Computed values

r²SCAN+rVV10 run on CsSc(SeO3)2 in Pnma finished: volume = 16.7 Å³ per atom [observed: volume 17.12 Å³/atom (298 K, diffraction)]
r2SCAN meta-GGA run on Ti6PdSb2 in P-62m finished: interband ε2 (0.5 eV) = 50, interband ε2 (0.75 eV) = 42, interband ε2 (1 eV) = 40, interband ε2 (1.25 eV) = 39, interband ε2 (1.5 eV) = 28, interband ε2 (2 eV) = 21